{"compound": "rocksalt KF", "method": "vdW-DF2", "lattice constant a [Å]": 5.393, "experiment": "a = 5.35 Å (rock-salt, 298 K)"}
{"compound": "FeB-type MnB", "method": "r²SCANh", "lattice constant a [Å]": 5.560, "lattice constant b [Å]": 2.942, "lattice constant c [Å]": 4.112, "experiment": "a = 5.56, b = 2.977, c = 4.145 Å (diffraction, on the paper's own axes)"}
{"compound": "D022 NbAl3", "method": "r²SCAN", "lattice constant a [Å]": 3.834, "lattice constant c [Å]": 8.578, "experiment": "a = 3.841, c = 8.641 Å"}
{"compound": "fergusonite LaNbO4", "space_group": "C2/c", "method": "r²SCAN", "lattice constant a [Å]": 7.384, "lattice constant b [Å]": 11.56, "lattice constant c [Å]": 5.230, "density [g/cm³]": 5.859, "mean distance to the nearest neighbour [Å]": 1.973, "β of the conventional cell [°]": 131.3, "experiment": "a = 7.358, b = 11.538, c = 5.213 Å (single crystal, single-crystal X-ray diffraction, on the paper's own axes), density 5.906 g/cm³ (monoclinic, powder, X-ray density, XRD unit cell)"}
{"compound": "Ru5RhPt2", "space_group": "P3m1", "method": "r²SCAN", "lattice constant a [Å]": 2.723, "lattice constant c [Å]": 17.52, "density [g/cm³]": 14.73, "mean distance to the nearest neighbour [Å]": 2.635, "shortest distance from Rh to its first shell of neighbours [Å]": 2.684, "longest distance from Rh to its first shell of neighbours [Å]": 2.723}
{"compound": "chalcopyrite-type ZnGeP2", "system": "P-site Br, site fraction 1/16", "method": "r²SCAN", "lattice constant a [Å]": 5.455, "lattice constant c [Å]": 10.93, "mean distance from the doped site to its 4 nearest neighbours [Å]": 2.661, "change in volume per atom [%]": 2.075}
{"compound": "MgZn3S3Se", "space_group": "Cm", "method": "GGA-PBEsol", "lattice constant a [Å]": 14.37, "lattice constant b [Å]": 3.890, "lattice constant c [Å]": 6.726, "density [g/cm³]": 3.942, "mean distance to the nearest neighbour [Å]": 2.351, "β of the conventional cell [°]": 117.5}
{"compound": "BaZnOS", "space_group": "Cmcm", "method": "HSE06+D3", "lattice constant a [Å]": 3.911, "lattice constant b [Å]": 12.679, "lattice constant c [Å]": 6.025, "experiment": "a = 3.962, b = 12.854, c = 6.117 Å (240 K, diffraction, on the paper's own axes)"}
{"compound": "PuIr2", "space_group": "Fd-3m", "system": "Pu-site Zr, site fraction 1/8", "method": "GGA-PBEsol", "lattice constant a [Å]": 7.461, "mean distance from the doped site to its 16 nearest neighbours [Å]": 3.114, "change in volume per atom [%]": -0.651}
{"compound": "YCu2", "space_group": "Imma", "method": "LAK", "lattice constant a [Å]": 4.399, "lattice constant b [Å]": 6.977, "lattice constant c [Å]": 7.300, "experiment": "a = 4.308, b = 6.891, c = 7.303 Å (diffraction, on the paper's own axes)"}
{"compound": "Ga5AlN3As3", "space_group": "P3m1", "system": "+2.4% biaxial strain in the (0001) plane", "method": "r²SCAN", "lattice constant a [Å]": 3.654, "lattice constant c [Å]": 17.78, "density [g/cm³]": 5.186, "mean distance to the nearest neighbour [Å]": 2.109, "shortest distance from N to its first shell of neighbours [Å]": 1.958, "longest distance from N to its first shell of neighbours [Å]": 2.171}
{"compound": "LaAuZn2Si", "space_group": "Imm2", "method": "r²SCAN", "lattice constant a [Å]": 4.259, "lattice constant b [Å]": 4.290, "lattice constant c [Å]": 10.59, "density [g/cm³]": 8.494, "mean distance to the nearest neighbour [Å]": 2.643, "shortest distance between two atoms [Å]": 2.432}
{"compound": "LuWO4", "space_group": "P2/c", "system": "at a pressure of 15 GPa", "method": "r²SCAN", "lattice constant a [Å]": 4.957, "lattice constant b [Å]": 5.281, "lattice constant c [Å]": 5.056, "density [g/cm³]": 10.72, "mean distance to the nearest neighbour [Å]": 1.930, "shortest distance from O to its first shell of neighbours [Å]": 1.828}
{"compound": "In3AlP4", "space_group": "R-3m", "system": "-1.5% strain applied along the [0001] axis", "method": "r²SCAN", "lattice constant a [Å]": 3.827, "lattice constant c [Å]": 36.83, "density [g/cm³]": 5.282, "mean distance to the nearest neighbour [Å]": 2.661, "shortest distance from P to its first shell of neighbours [Å]": 2.568, "longest distance from P to its first shell of neighbours [Å]": 2.764}
{"compound": "scheelite-type PbWO4", "space_group": "I41/a", "method": "HSE", "lattice constant a [Å]": 5.503, "lattice constant c [Å]": 12.11, "density [g/cm³]": 8.240, "mean distance to the nearest neighbour [Å]": 1.927, "shortest distance from O to its first shell of neighbours [Å]": 1.786, "longest distance from O to its first shell of neighbours [Å]": 1.786, "experiment": "a = 5.46, c = 12.05 Å (stolzite), density 8.4 g/cm³ (stolzite, calculated from X-ray cell)"}
{"compound": "YCl3", "space_group": "C2/m", "method": "r²SCAN+rVV10", "lattice constant a [Å]": 6.855, "lattice constant b [Å]": 11.826, "lattice constant c [Å]": 6.332, "cell angle β [degrees]": 110.98, "experiment": "a = 6.92, b = 11.94, c = 6.44 Å (diffraction, on the paper's own axes)"}
{"compound": "C12H4I4Se2S4", "space_group": "P-1", "method": "r²SCAN+rVV10", "lattice constant a [Å]": 7.390, "lattice constant b [Å]": 8.354, "lattice constant c [Å]": 8.868, "density [g/cm³]": 3.432, "mean distance to the nearest neighbour [Å]": 1.495}
{"compound": "SrPdF6", "space_group": "R-3m", "method": "GGA-PBEsol", "lattice constant a [Å]": 7.250, "lattice constant c [Å]": 6.881}
{"compound": "AgCu4CoSn2", "space_group": "Pmm2", "system": "-2% biaxial strain parallel to (010)", "method": "r²SCAN", "lattice constant a [Å]": 4.224, "lattice constant b [Å]": 5.878, "lattice constant c [Å]": 4.777, "density [g/cm³]": 9.218, "mean distance to the nearest neighbour [Å]": 2.634, "shortest distance from Sn to its first shell of neighbours [Å]": 2.649}
{"compound": "MgLa3N", "space_group": "Pmmm", "system": "-1% biaxial strain parallel to (010)", "method": "r²SCAN", "lattice constant a [Å]": 3.669, "lattice constant b [Å]": 5.203, "lattice constant c [Å]": 7.269, "density [g/cm³]": 5.445, "mean distance to the nearest neighbour [Å]": 2.773, "shortest distance from N to its first shell of neighbours [Å]": 2.543}
{"compound": "Lu4SiGe3O14", "space_group": "R-3m", "method": "r²SCAN", "lattice constant a [Å]": 6.888, "lattice constant c [Å]": 16.86, "density [g/cm³]": 8.411, "mean distance to the nearest neighbour [Å]": 1.925, "mean distance from Lu to its 2 nearest neighbours [Å]": 2.109}
{"compound": "MgZn3Se3Te", "space_group": "Amm2", "system": "-3% biaxial strain in the (001) plane", "method": "r²SCAN", "lattice constant a [Å]": 4.012, "lattice constant b [Å]": 8.035, "lattice constant c [Å]": 12.12, "density [g/cm³]": 4.973, "mean distance to the nearest neighbour [Å]": 2.470, "shortest distance from Mg to its first shell of neighbours [Å]": 2.549}
{"compound": "Ba2PtNi", "space_group": "R3m", "method": "r²SCAN", "lattice constant a [Å]": 4.369, "lattice constant c [Å]": 25.63}
{"compound": "MgCd2S2Se", "space_group": "Imm2", "system": "at a pressure of 1 GPa", "method": "HSE", "lattice constant a [Å]": 4.151, "lattice constant b [Å]": 4.162, "lattice constant c [Å]": 17.53, "density [g/cm³]": 4.300, "mean distance to the nearest neighbour [Å]": 2.512, "shortest distance from Cd to its first shell of neighbours [Å]": 2.535}
{"compound": "Si5C3Ge2", "space_group": "I-4m2", "method": "GGA-PBEsol", "lattice constant a [Å]": 3.331, "lattice constant c [Å]": 24.87, "density [g/cm³]": 3.871, "mean distance to the nearest neighbour [Å]": 2.045, "shortest distance from C to its first shell of neighbours [Å]": 1.939, "longest distance from C to its first shell of neighbours [Å]": 1.954}
{"compound": "AgC6F5", "space_group": "Cmcm", "method": "HSE06+D3", "lattice constant a [Å]": 10.04, "lattice constant b [Å]": 11.34, "lattice constant c [Å]": 5.665, "density [g/cm³]": 2.833, "mean distance to the nearest neighbour [Å]": 1.415, "experiment": "a = 9.87, b = 11.4, c = 5.612 Å (173 K, diffraction, on the paper's own axes)"}
{"compound": "MgCrRh4Ga2", "space_group": "P4/mmm", "method": "r²SCAN", "lattice constant a [Å]": 4.261, "lattice constant c [Å]": 6.032, "density [g/cm³]": 9.512, "mean distance to the nearest neighbour [Å]": 2.600}
{"compound": "KSb5S8", "space_group": "Pc", "method": "optB88-vdW", "lattice constant a [Å]": 8.334, "lattice constant b [Å]": 19.557, "lattice constant c [Å]": 12.146, "cell angle β [degrees]": 131.78}
{"compound": "VFe2Pt9", "space_group": "P4/mmm", "method": "r²SCAN", "lattice constant a [Å]": 3.889, "lattice constant c [Å]": 11.68}
{"compound": "VPd2Au", "space_group": "R-3m", "method": "r²SCAN", "lattice constant a [Å]": 2.781, "lattice constant c [Å]": 27.15, "density [g/cm³]": 12.62, "mean distance to the nearest neighbour [Å]": 2.663}
{"compound": "Zr2InC MAX phase", "method": "r²SCAN+D3", "lattice constant a [Å]": 3.349, "lattice constant c [Å]": 14.954, "experiment": "a = 3.34, c = 14.91 Å (MAX phase)"}
{"compound": "CaSn2Te3", "space_group": "P-3m1", "method": "r²SCAN", "lattice constant a [Å]": 4.521, "lattice constant c [Å]": 11.14, "density [g/cm³]": 5.562, "mean distance to the nearest neighbour [Å]": 3.197}